Simulation summary

r²SCAN gives intermetallic Sc₄Rh₂CuIn in R3̄m, #166 an E above hull of 85 meV/atom, a cohesive energy (E_coh) of 4.83 eV/atom, a DOS at the Fermi level of 0.55 per eV per atom, an unrenormalised electronic heat capacity coefficient of 10.40 mJ/(mol K²) and a crystallographic density Dx of 6.48 g/cm³.
r²SCAN gives α-PdSn₂ an E above hull of 7 meV/atom, a cohesive energy (E_coh) of 3.87 eV/atom, a DOS at the Fermi level of 0.34 per eV per atom, an unrenormalised electronic heat capacity coefficient of 2.43 mJ/(mol K²), a crystallographic density Dx of 8.72 g/cm³ and a formation enthalpy with spin-orbit coupling of -0.323 eV/atom. Experiment gives it a Sommerfeld coefficient of 5.13 mJ/(mol K²) (at low temperatures, from the heat capacity, on a single crystal) and a formation enthalpy of -150 kJ/mol (at 300 K, by direct drop calorimetry).
r²SCAN predicts that intermetallic Sr₃RhSn₂ in Pnma, #62 has an E above hull of 83 meV/atom, a cohesive energy (E_coh) of 3.53 eV/atom, a DOS at the Fermi level of 0.52 per eV per atom, an unrenormalised electronic heat capacity coefficient of 7.38 mJ/(mol K²), a crystallographic density Dx of 5.07 g/cm³ and a formation enthalpy with spin-orbit coupling of -0.644 eV/atom.
r²SCAN gives intermetallic VWRh₂ in P4/mmm, #123 an E above hull of 56 meV/atom, a cohesive energy (E_coh) of 6.15 eV/atom, a DOS at the Fermi level of 0.78 per eV per atom, an unrenormalised electronic heat capacity coefficient of 7.32 mJ/(mol K²), a crystallographic density Dx of 13.05 g/cm³ and a formation enthalpy with spin-orbit coupling of -0.259 eV/atom.
r²SCAN gives the magnesium vanadium cobalt boride Mg₂VCo₅B₂ in P4/mbm, #127 an E above hull of 107 meV/atom, a cohesive energy (E_coh) of 4.55 eV/atom, a DOS at the Fermi level of 0.25 per eV per atom, an unrenormalised electronic heat capacity coefficient of 5.9 mJ/(mol K²) and a crystallographic density Dx of 6.57 g/cm³.
r²SCAN gives intermetallic VCrMn₃ in Cmcm, #63 an E above hull of 0.0 meV/atom, a cohesive energy (E_coh) of 3.67 eV/atom, a DOS at the Fermi level of 0.37 per eV per atom, an unrenormalised electronic heat capacity coefficient of 4.40 mJ/(mol K²) and a crystallographic density Dx of 6.31 g/cm³.
r²SCAN predicts that Pd6Au3Te in P21/m has an E above hull of 3 meV/atom, a cohesive energy (E_coh) of 3.89 eV/atom, a DOS at the Fermi level of 0.40 per eV per atom, an unrenormalised electronic heat capacity coefficient of 9.5 mJ/(mol K²), a crystallographic density Dx of 13.66 g/cm³ and a formation enthalpy with spin-orbit coupling of -0.173 eV/atom.
r²SCAN gives Ba6IrAg2 in P21/c an E above hull of 4 meV/atom, a cohesive energy (E_coh) of 3.02 eV/atom, a DOS at the Fermi level of 0.68 per eV per atom, an unrenormalised electronic heat capacity coefficient of 14.40 mJ/(mol K²), a crystallographic density Dx of 5.04 g/cm³ and a formation enthalpy with spin-orbit coupling of -0.217 eV/atom.
r²SCAN+rVV10 predicts that intermetallic ZnInBi in F4̄3m, #216 has an E above hull of 110 meV/atom, a cohesive energy (E_coh) of 2.21 eV/atom, a DOS at the Fermi level of 0.11 per eV per atom, an unrenormalised electronic heat capacity coefficient of 0.81 mJ/(mol K²), a crystallographic density Dx of 8.23 g/cm³ and a formation enthalpy with spin-orbit coupling of 0.099 eV/atom.
r²SCAN gives Ca3Rh4Ge4 in Immm an E above hull of 54 meV/atom, a cohesive energy (E_coh) of 4.75 eV/atom, a DOS at the Fermi level of 0.41 per eV per atom, an unrenormalised electronic heat capacity coefficient of 10.6 mJ/(mol K²) and a crystallographic density Dx of 6.37 g/cm³.
r²SCAN gives intermetallic LaMg₂Ga₆ in Immm, #71 an E above hull of 47 meV/atom, a cohesive energy (E_coh) of 3.05 eV/atom, a DOS at the Fermi level of 0.31 per eV per atom, an unrenormalised electronic heat capacity coefficient of 6.66 mJ/(mol K²) and a crystallographic density Dx of 5.45 g/cm³.
r²SCAN gives intermetallic MoRu₂ in C2/m, #12 an E above hull of 53 meV/atom, a cohesive energy (E_coh) of 6.07 eV/atom, a DOS at the Fermi level of 0.75 per eV per atom, an unrenormalised electronic heat capacity coefficient of 5.31 mJ/(mol K²) and a crystallographic density Dx of 11.62 g/cm³.
r²SCAN gives Y2Mn2GeSiC in Cm an E above hull of 2 meV/atom, a cohesive energy (E_coh) of 5.06 eV/atom, a DOS at the Fermi level of 0.44 per eV per atom, an unrenormalised electronic heat capacity coefficient of 7.21 mJ/(mol K²) and a crystallographic density Dx of 5.64 g/cm³.
r²SCAN gives intermetallic Fe₃Co in Imma, #74 an E above hull of 27 meV/atom, a cohesive energy (E_coh) of 4.78 eV/atom, a DOS at the Fermi level of 0.34 per eV per atom, an unrenormalised electronic heat capacity coefficient of 3.20 mJ/(mol K²) and a crystallographic density Dx of 8.19 g/cm³.
r²SCAN gives the vanadium aluminum tin carbide V₄AlSnC₂ in P6̄m2, #187 an E above hull of 53 meV/atom, a cohesive energy (E_coh) of 5.55 eV/atom, a DOS at the Fermi level of 0.51 per eV per atom, an unrenormalised electronic heat capacity coefficient of 9.68 mJ/(mol K²), a crystallographic density Dx of 6.16 g/cm³ and a formation enthalpy with spin-orbit coupling of -0.456 eV/atom.
r²SCAN predicts that the rubidium calcium iridium oxide Rb₂CaIrO₆ in Fm3̄m, #225 has an E above hull of 16 meV/atom, a cohesive energy (E_coh) of 4.33 eV/atom, a DOS at the Fermi level of 0.46 per eV per atom, an unrenormalised electronic heat capacity coefficient of 10.7 mJ/(mol K²), a crystallographic density Dx of 5.60 g/cm³ and a formation enthalpy with spin-orbit coupling of -1.563 eV/atom.
r²SCAN gives intermetallic FeRh₂ in Cm, #8 an E above hull of 73 meV/atom, a cohesive energy (E_coh) of 5.27 eV/atom, a DOS at the Fermi level of 0.78 per eV per atom, an unrenormalised electronic heat capacity coefficient of 5.55 mJ/(mol K²) and a crystallographic density Dx of 10.85 g/cm³.
r²SCAN predicts that intermetallic YZrIn₂ in Pmmm, #47 has an E above hull of 43 meV/atom, a cohesive energy (E_coh) of 4.14 eV/atom, a DOS at the Fermi level of 0.53 per eV per atom, an unrenormalised electronic heat capacity coefficient of 5.04 mJ/(mol K²) and a crystallographic density Dx of 7.08 g/cm³.
r²SCAN gives intermetallic Sr₂Au₃Zn₄Al in P4̄m2, #115 an E above hull of 39 meV/atom, a cohesive energy (E_coh) of 2.83 eV/atom, a DOS at the Fermi level of 0.48 per eV per atom, an unrenormalised electronic heat capacity coefficient of 11.3 mJ/(mol K²), a crystallographic density Dx of 8.38 g/cm³ and a formation enthalpy with spin-orbit coupling of -0.512 eV/atom.
r²SCAN predicts that intermetallic LaCu₆ in P2₁/c, #14 has an E above hull of 11 meV/atom, a cohesive energy (E_coh) of 4.01 eV/atom, a DOS at the Fermi level of 0.42 per eV per atom, an unrenormalised electronic heat capacity coefficient of 6.93 mJ/(mol K²) and a crystallographic density Dx of 8.28 g/cm³. Experimentally, LaCu6 (phase not stated) has a Sommerfeld coefficient of 7.7 mJ/(mol K²).
r²SCAN predicts that IrCuGa3 in C2/m has an E above hull of 58 meV/atom, a cohesive energy (E_coh) of 4.21 eV/atom, a DOS at the Fermi level of 0.24 per eV per atom, an unrenormalised electronic heat capacity coefficient of 2.85 mJ/(mol K²), a crystallographic density Dx of 10.01 g/cm³ and a formation enthalpy with spin-orbit coupling of -0.292 eV/atom.
r²SCAN gives Hf3B4 in Immm an E above hull of 9 meV/atom, a cohesive energy (E_coh) of 7.17 eV/atom, a DOS at the Fermi level of 0.24 per eV per atom, an unrenormalised electronic heat capacity coefficient of 3.99 mJ/(mol K²), a crystallographic density Dx of 11.84 g/cm³ and a formation enthalpy with spin-orbit coupling of -0.910 eV/atom.
r²SCAN predicts that intermetallic La₂Pt₉In in Cmmm, #65 has an E above hull of 0.0 meV/atom, a cohesive energy (E_coh) of 5.99 eV/atom, a DOS at the Fermi level of 0.51 per eV per atom, an unrenormalised electronic heat capacity coefficient of 14.4 mJ/(mol K²), a crystallographic density Dx of 15.54 g/cm³ and a formation enthalpy with spin-orbit coupling of -0.840 eV/atom.
r²SCAN gives intermetallic ScHfRuZn in P4mm, #99 an E above hull of 74 meV/atom, a cohesive energy (E_coh) of 5.10 eV/atom, a DOS at the Fermi level of 0.44 per eV per atom, an unrenormalised electronic heat capacity coefficient of 4.16 mJ/(mol K²), a crystallographic density Dx of 9.25 g/cm³ and a formation enthalpy with spin-orbit coupling of -0.564 eV/atom.
r²SCAN gives the tantalum vanadium boride TaV₂B₆ in P6/mmm, #191 an E above hull of 37 meV/atom, a cohesive energy (E_coh) of 6.78 eV/atom, a DOS at the Fermi level of 0.42 per eV per atom, an unrenormalised electronic heat capacity coefficient of 8.91 mJ/(mol K²), a crystallographic density Dx of 7.75 g/cm³ and a formation enthalpy with spin-orbit coupling of -0.727 eV/atom.
r²SCAN predicts that intermetallic LaAgAuSn in F4̄3m, #216 has an E above hull of 140 meV/atom, a cohesive energy (E_coh) of 3.95 eV/atom, a DOS at the Fermi level of 0.41 per eV per atom, an unrenormalised electronic heat capacity coefficient of 3.88 mJ/(mol K²), a crystallographic density Dx of 9.94 g/cm³ and a formation enthalpy with spin-orbit coupling of -0.576 eV/atom.
r²SCAN gives intermetallic Sr₂Mg₃Ag₂ in C2/m, #12 an E above hull of 5 meV/atom, a cohesive energy (E_coh) of 2.28 eV/atom, a DOS at the Fermi level of 0.47 per eV per atom, an unrenormalised electronic heat capacity coefficient of 7.77 mJ/(mol K²) and a crystallographic density Dx of 4.00 g/cm³.
r²SCAN gives YSc5Pt6 in Cmmm an E above hull of 42 meV/atom, a cohesive energy (E_coh) of 6.15 eV/atom, a DOS at the Fermi level of 0.54 per eV per atom, an unrenormalised electronic heat capacity coefficient of 15.4 mJ/(mol K²), a crystallographic density Dx of 11.22 g/cm³ and a formation enthalpy with spin-orbit coupling of -1.257 eV/atom.
r²SCAN predicts that intermetallic AgGa₄ in Cmcm, #63 has an E above hull of 65 meV/atom, a cohesive energy (E_coh) of 2.78 eV/atom, a DOS at the Fermi level of 0.29 per eV per atom, an unrenormalised electronic heat capacity coefficient of 3.40 mJ/(mol K²) and a crystallographic density Dx of 6.87 g/cm³.
r²SCAN gives alpha-C₂Th in C2/c, #15 an E above hull of 0.0 meV/atom, a cohesive energy (E_coh) of 7.45 eV/atom, a DOS at the Fermi level of 0.34 per eV per atom, an unrenormalised electronic heat capacity coefficient of 2.37 mJ/(mol K²), a crystallographic density Dx of 9.05 g/cm³ and a formation enthalpy with spin-orbit coupling of -0.386 eV/atom. When it is measured, the cohesive energy is 7.35 eV per atom (monoclinic, atomization energy from thermochemical data at 298 K), the density is 8.96 g/cm³ (monoclinic) and the formation enthalpy is -117.2 kJ/mol (monoclinic, 298 K).
r²SCAN predicts that Ag3Sn in P63/mmc has an E above hull of 24 meV/atom, a cohesive energy (E_coh) of 2.94 eV/atom, a DOS at the Fermi level of 0.26 per eV per atom, an unrenormalised electronic heat capacity coefficient of 2.48 mJ/(mol K²), a crystallographic density Dx of 9.74 g/cm³ and a formation enthalpy with spin-orbit coupling of 0.026 eV/atom. As measured, Ag3Sn (Pmmn) has a density of 9.83 g/cm³ (aged filings). As measured, Ag3Sn (ε, Pmmn) has a formation enthalpy of -16.7 kJ/mol (298 K, nominal composition Ag0.744Sn0.256, tin solution calorimetry).
r²SCAN gives intermetallic HfNbMo in I4mm, #107 an E above hull of 47 meV/atom, a cohesive energy (E_coh) of 6.19 eV/atom, a DOS at the Fermi level of 1.26 per eV per atom, an unrenormalised electronic heat capacity coefficient of 8.88 mJ/(mol K²), a crystallographic density Dx of 11.09 g/cm³ and a formation enthalpy with spin-orbit coupling of -0.055 eV/atom.